crystal & symmetry & case & experiment & functional & remark & result \\
\hline
monoclinic H$_3$PO$_4$ (orthophosphoric acid) & P2$_1$/c, no. 14 & - & - & r2SCAN+rVV10 & - & nearest-neighbour H–O distance 0.98 Å; nearest-neighbour P–O distance 1.50 Å \\
Ti3W & Fm-3m & - & - & r²SCAN & - & main Raman peak position 216 cm-1 \\
P63/mmc AuSn(0001) on F-43m BeS(110) & - & - & - & r2SCAN+rVV10 with HSE06 band edges & this method failed a lab check: a barrier's change between two metals on one substrate & Schottky barrier to the conduction band 1.82 eV; Schottky barrier to the valence band 2.26 eV \\
tetragonal La$_2$NiPd$_3$Al$_4$ intermetallic & P-4m2, no. 115 & - & - & r²SCAN & - & Ni quadrupolar coupling constant C$_Q$ (absolute value) 6.47 MHz; highest NQR transition frequency for Ni 3.23 MHz \\
La2Ag3InAl4 & P-4m2 & - & - & N12 & - & density of states within about 0.4 eV of the Fermi energy 0.505 states/eV per atom \\
tetragonal Ca$_2$ZnAl intermetallic & P4/mmm, no. 123 & - & - & r²SCAN & - & enthalpy of formation -0.2 eV/atom \\
a-Ga$_2$O$_3$ & - & Pt$_{Ga}$ center & - & HSE06 & this method failed its lab check; a learned potential made the glass & standard deviation of the (+1/0) charge transition level above the VBM across sites 0.55 eV; standard deviation of the (0/-1) charge transition level above the VBM across sites 0.37 eV; standard deviation of the (+1/-1) charge transition level above the VBM across sites 0.42 eV \\
cubic Cs$_3$OI & Pm-3m, no. 221 & - & - & PBEsol & - & reciprocal of the direction-averaged inverse hole effective mass 0.864 m0; G$_{VRH}$ 9.45 GPa; modulus of elasticity (Hill average) 23.87 GPa; elastic modulus C$_{11}$ 33.98 GPa; elastic modulus C$_{12}$ 8.23 GPa \\
rhombohedral Y$_2$HfFe$_9$ intermetallic & R-3m, no. 166 & - & - & r²SCAN & - & enthalpy of formation 0.0 eV/atom \\
monoclinic YScMn$_2$Si$_2$C & Cm, no. 8 & - & - & r²SCAN & - & D(E$_F$) 0.47 per eV per atom \\
LaAgTe2 & P21/c & at 300 K & - & r2SCAN+rVV10 & - & phononic part of the thermal conductivity for heat flow along the crystallographic a axis 0.80 W m⁻¹ K⁻¹; κ$_L$ along b 1.2 W m⁻¹ K⁻¹; lattice thermal conductivity along the c axis 1.1 W m⁻¹ K⁻¹ \\
hexagonal Hf$_4$C$_3$As & P6$_3$/mmc, no. 194 & - & - & r²SCAN & - & Hf 5d partial density of states at the Fermi level per eV per Hf atom 0.28; C 2p partial density of states at the Fermi level per eV per C atom 0.065; As 4s partial density of states at the Fermi level per eV per As atom 0.009; As 4p partial density of states at the Fermi level per eV per As atom 0.21 \\
Hf4Ni3Cu & Pmm2 & - & - & r²SCAN & - & n(Hf 5d) per atom summed over filled states 3.1; E$_F$-referenced center of mass of the occupied Hf 5d partial DOS -2.45 eV; n(Ni 3d) per atom summed over filled states 8.8; E$_F$-referenced center of mass of the occupied Ni 3d partial DOS -2.54 eV; n(Cu 3d) per atom summed over filled states 9.6; E$_F$-referenced center of mass of the occupied Cu 3d partial DOS -4.06 eV \\
tetragonal La$_2$MgZn$_4$Ga$_3$ intermetallic & P-4m2, no. 115 & - & - & r²SCAN & - & La 5d partial density of states at the Fermi level per eV per La atom 0.73; La 4f partial density of states at the Fermi level per eV per La atom 0.079; Zn 3d partial density of states at the Fermi level per eV per Zn atom 0.011; Ga 4s partial density of states at the Fermi level per eV per Ga atom 0.019; Ga 4p partial density of states at the Fermi level per eV per Ga atom 0.30 \\
PbSbF7 & P-1 & - & - & r2SCAN+rVV10 & - & energy above hull (E$_{hull}$) 0.0 meV per atom; cohesive energy per atom 3.96 eV/atom; crystallographic density D$_x$ 6.31 g/cm^3; heat of formation with spin-orbit effects included -2.566 eV/atom \\
monoclinic Na$_3$AlS$_3$ (sodium aluminum sulfide) & P2$_1$/c, no. 14 & - & - & r2SCAN+SOC & - & r2SCAN E$_g$ w/ SOC 3.83 eV \\
orthorhombic BaBi$_2$S$_4$ (barium bismuth sulfide) & Cmcm, no. 63 & - & - & r2SCAN+rVV10 & - & electron density-of-states effective mass 0.37 m0; conduction band effective density of states N$_c$ at room temperature 5.7e+18 per cm³; energy separation between the two lowest conduction bands 0.11 eV; hole effective mass m$_h$* 0.88 m0; valence-band density-of-states effective mass 1.3 m0; effective valence band density of states (300 K) 3.7e+19 per cm³ \\
orthorhombic BaCaBeSb$_2$ (barium calcium beryllium antimonide) & Cmc2$_1$, no. 36 & - & - & r²SCAN & - & CBM effective mass 0.36 m0 \\
tetragonal MgPd$_2$Ag intermetallic & P4/mmm, no. 123 & - & - & HSE06 & - & density of states within about 0.2 eV of the Fermi energy 0.208 states/eV per atom; Fermi-surface average of v$_F$ 9.008 10⁵ m/s \\
orthorhombic La$_3$FeO$_6$ (lanthanum iron oxide) & Cmc2$_1$, no. 36 & - & - & r2SCAN+U & - & electric field gradient V$_{zz}$ at Fe -4.37 ×10²¹ V/m²; Fe-site field-gradient asymmetry parameter 0.53 \\
trigonal Sc$_9$In$_2$GaN$_3$ (scandium indium gallium nitride) & P-3m1, no. 164 & - & - & PET-OMat-S (machine-learned potential) & - & G$_{VRH}$ 84.60 GPa; modulus of elasticity (Hill average) 200.4 GPa; elastic modulus C$_{11}$ 220.1 GPa; elastic modulus C$_{12}$ 49.98 GPa; elastic modulus C$_{13}$ 48.43 GPa; elastic modulus C$_{33}$ 219.9 GPa \\
monoclinic WRh$_6$Pt$_2$ intermetallic & C2/m, no. 12 & - & - & r²SCAN & - & reflectance at 450 nm 71 %; reflectance at 550 nm 74 %; reflectance at 633 nm 75 %; reflectance at 650 nm 75 % \\
orthorhombic GaGeIr$_2$O$_8$ & Immm, no. 71 & - & - & r²SCAN & - & crystallographic density D$_x$ 8.87 g/cm^3; energy relative to competing phases 45 meV per atom; cohesive energy per atom 4.96 eV/atom; density of states at the Fermi level 0.24 per eV per atom \\
rhombohedral ordered Sr$_{3.5}$Ca$_{0.5}$PdO$_6$ & R32, no. 155 & - & - & r²SCAN & - & electron density-of-states effective mass 8.0 m0; conduction band effective density of states N$_c$ at room temperature 5.7e+20 per cm³; energy separation between the two lowest conduction bands 0.00 eV; hole effective mass m$_h$* 2.1 m0; valence-band density-of-states effective mass 1.9 m0; effective valence band density of states (300 K) 6.8e+19 per cm³ \\
triclinic Ag$_3$Cu$_3$P$_2$S$_8$ & P1, no. 1 & Ag$_{Cu}$ center, Wyckoff 1a (0.49, 0.84, 0.25), at the chemical potential limit that most favors the defect & - & r2SCAN with HSE06 band edges & - & energy of defect formation with the Fermi level at the gap centre 0.03 eV \\
SrO(100) [Fm-3m]/Bi$_2$TeO$_6$(010) [Cmce] & - & - & - & r2SCAN+rVV10 with HSE06 band edges & - & valence band step from Bi$_2$TeO$_6$ to SrO 0.174 eV; conduction band step from Bi$_2$TeO$_6$ to SrO 1.98 eV \\
cubic TaAl$_{10}$ intermetallic & Fd-3m, no. 227 & - & - & r²SCAN & - & ε$_2$ at 0.5 eV excluding the intraband (Drude) term 86; ε$_2$ at 0.75 eV excluding the intraband (Drude) term 67; ε$_2$ at 1 eV excluding the intraband (Drude) term 71; ε$_2$ at 1.25 eV excluding the intraband (Drude) term 71; ε$_2$ at 1.5 eV excluding the intraband (Drude) term 49; ε$_2$ at 2 eV excluding the intraband (Drude) term 32 \\
rhombohedral IrNi intermetallic & R-3m, no. 166 & - & - & r²SCAN & - & crystallographic density D$_x$ 16.58 g/cm^3; average nearest-neighbor distance ⟨d$_{NN}$⟩ 2.568 Å; unit-cell parameter a 2.653 Å; c 12.37 Å; mean distance between the nickel site and the 12 closest atoms 2.610 Å \\
orthorhombic SrO$_2$ (strontium dioxide) & Cmcm, no. 63 & -1% [100] uniaxial strain & unstrained SrO2 (I4/mmm): volume 13.76 Å³/atom (diffraction) & r²SCAN & - & volume per atom 17 Å³ per atom \\
monoclinic Ag$_2$MnP$_2$S$_6$ & C2/c, no. 15 & - & - & r2SCAN+rVV10 & - & in-plane effective electron mass m*$_e$,∥ 0.38 m0; electron density-of-states effective mass 1.0 m0; conduction band effective density of states N$_c$ at room temperature 2.5e+19 per cm³; CB1–CB2 separation within the CBM spin channel 0.00 eV; hole effective mass m$_h$* 5.2 m0; hole effective mass parallel to the layers 9.0 m0 \\
monoclinic RbPuO$_4$ (rubidium plutonium oxide) & P2$_1$/c, no. 14 & - & - & r2SCAN+U & - & magnitude of the Pu spin magnetic moment with spin-orbit coupling 0.93 Bohr magnetons \\
hexagonal Ca$_3$BiN (calcium bismuth nitride) & P6$_3$/mmc, no. 194 & at 600 kelvin & - & r2SCAN+rVV10 & - & median phonon group velocity (heat-carrying modes, minimum-κ direction) 1.9 km s⁻¹; median lifetime of phonons carrying heat along the worst-conducting direction 7.5 ps \\